When PtInTeO$_{6}$ (space group P4$_{2}$nm) is calculated with r2SCAN, the volume is 12 Å³/atom.
We ran r2SCAN on AcAmB12 (space group P4/mmm) and found that its volume is 10 Å³/atom.
We ran MACE-MPA-0 (machine-learned potential) on SrTiNiAs$_{2}$ (space group I$\bar{4}$m2) and found that its volume is 21 Å³/atom.
When TiV$_{2}$Mo$_{6}$ (space group P$\bar{3}$1m) is calculated with revTPSS, the volume is 15 Å³/atom.
We ran r2SCAN on HgZn$_{4}$Se$_{4}$Te (space group R3m) and found that its volume is 25 Å³/atom.
We ran r2SCAN on SrAgW$_{2}$O$_{8}$ (space group P$\bar{1}$) and found that its volume is 14 Å³/atom.
When PdSe$_{5}$ (space group C2/m) is calculated with PBEsol, the volume is 21 Å³/atom.
We ran HSE06 on Ti$_{3}$InB (space group Pm$\bar{3}$m) and found that its volume is 16 Å³/atom.
When Fe$_{3}$Ni$_{12}$Pt (space group P4/mmm) is calculated with r2SCAN, the volume is 11 Å³/atom.
We ran r2SCAN on DyNi2Si2 (space group No. 139) and found that its volume is 15 Å³/atom.
When Rb$_{3}$Ag$_{2}$FeCl$_{9}$ (space group P$\bar{3}$m1) is calculated with r2SCAN+U+rVV10, the volume is 26 Å³/atom.
When HfPd$_{2}$In (space group P4/mmm) (+1.5% uniaxial strain along [100]) is calculated with PET-OMat-S (machine-learned potential), the volume is 19 Å³/atom.
When RbHPO$_{3}$F (space group P2$_{1}$/c) is calculated with r2SCAN, the volume is 15 Å³/atom. In experiments on it, the volume is 15.12 Å³/atom (diffraction).
When TiVFe (space group Amm2) is calculated with r2SCAN, the volume is 14 Å³/atom.
We ran r2SCAN on Hg2PbSSe2 (space group P3m1) and found that its volume is 31 Å³/atom.
We ran BEEF-vdW on TiMnS$_{4}$ (space group P2/m) and found that its volume is 21 Å³/atom.